Reported measurements

## Mg2VO4 (spinel, Fd-3m, 56 atoms per cell, quenched from 850 C)
Measured results
unit-cell volume: 590.8 Å³, or 10.55 Å³ per atom

## CsPbBr3 (Pnma, Z = 4, 293 K, diffraction)
Measured results
unit-cell volume: 793.1 Å³, or 39.66 Å³ per atom

## CuFeS2 (chalcopyrite, tetragonal, I-42d, 16 atoms per cell, 300 K, powder neutron diffraction)
Measured results
unit-cell volume: 291.6 Å³, or 18.23 Å³ per atom

## NiMoP (P-62m, Z = 3, diffraction)
Measured results
unit-cell volume: 110.2 Å³, or 12.24 Å³ per atom

## NbCr2 (MgCu2 type, Fd-3m, 24 atoms per cell)
Measured results
unit-cell volume: 338.8 Å³, or 14.11 Å³ per atom

## ZrS2 (CdI2 type, P-3m1, Z = 1)
Measured results
unit-cell volume: 68.12 Å³, or 22.71 Å³ per atom

## Cu3PSe4 (Pmn21, Z = 2)
Measured results
unit-cell volume: 326.2 Å³, or 20.39 Å³ per atom

## ZnGa3Ni3 (Ia-3d, 112 atoms per cell, diffraction)
Measured results
unit-cell volume: 1493 Å³, or 13.33 Å³ per atom